formula	symmetry	case	theory	remark	calculated band gap [eV]	observed
Mg2Ti2Pt3	I4/mmm	-	DFT-PBEsol	-	0.00	-
Ru2N	I41/amd	-	DFT-r2SCAN	-	0.00	-
α-magnesium dihydride	-	-	MS2	-	4.31	-
C10H4F2I2N2	C2/c, no. 15	-	r2SCAN+rVV10	-	3.40	-
Sr3CaRuN4	P1, no. 1	-	DFT-r2SCAN	doubtful: the gap is so narrow that the bands may be crossed or inverted	0.07	-
Y4Si5Ge3	C2, no. 5	-	DFT-HSE06	-	0.00	-
Pb2HgZnTe4	Pmm2, no. 25	-	r2SCAN+rVV10	doubtful: it relaxed to a cell whose proportions differ from the given one's by over 8%	0.00	-
GaAl3N4	P-43m	-	GW (G₀W₀@r2SCAN)	-	5.31	Al0.75Ga0.25N (alloy, wurtzite, P63mc): band gap 5.25 eV (film, 300 K, deep-UV photoluminescence)
Mg3BeS2Se2	R3m, no. 160	-	evGW0@r2SCAN	-	4.44	-
Sr2Sn2AsP	P4mm	-	DFT-HSE06	-	0.00	-
ScCr2AlO6	R3, no. 146	-	DFT-HSE06	-	4.45	-
NbMo2Rh	Ama2, no. 40	-	DFT-HSE06	-	0.00	-
BaSrSi4	C222_1, no. 20	-	DFT-HSE06	-	0.11	-
Zr2NiSi3	P63/mmc	-	HISS	-	0.00	-
FrPbF3	Pm-3m	-	PBEsol+SOC	-	1.77	-
osmium digermanide	C2/m, no. 12	-	DFT-r2SCAN	-	0.00	-
Li4PbGeO6	C2	-	DFT-HSE06	-	3.83	-
cubic zirconium(III) nitride	-	-	AM05	-	0.00	band gap 0 eV (NaCl type, a metal, no gap)
LaZnSn2	P4/nmm	on the lattice of YZnSn2	PBEsol+U+SOC	-	0.00	-
ZnTiIrGa	F-43m, no. 216	on the lattice of MgTiIrGa	DFT-HSE06	-	0.64	-
CoAu2Ni2	I4mm	-	DFT-HSE06	-	0.00	-
Mg2LiAlSe4	I-42m, no. 121	-	DFT-HSE06	-	3.87	-
Li6Sr4TaNbN8	C2	-	DFT-HSE06	-	3.66	-
Au5SnAs2	Immm	-	HSE12s	-	0.00	-
Ti3Pt2CuInSn2	Imm2, no. 44	-	DFT-HSE06	-	0.70	-
GaAl6N3As4	R3m	-	DFT-HSE06	-	0.00	-
Co2Pt	P-3m1, no. 164	-	PBEsol+DMFT	-	0.00	-
C14H14B2N2O12Pt	P-1	at 4.5 GPa	DSH	-	4.58	-
Sr2MnTaO6	P21/c	-	DFT-HSE06	-	2.47	-
SrAgSi3	I4mm, no. 107	-1.2% biaxial strain in the (110) plane	r2SCAN+D3(BJ)	-	0.00	-
S2O5F2	P-42_1c, no. 114	-	DFT-HSE06	-	8.07	-
ScHfS3	P-6c2, no. 188	-	DFT-HSE06	-	0.00	-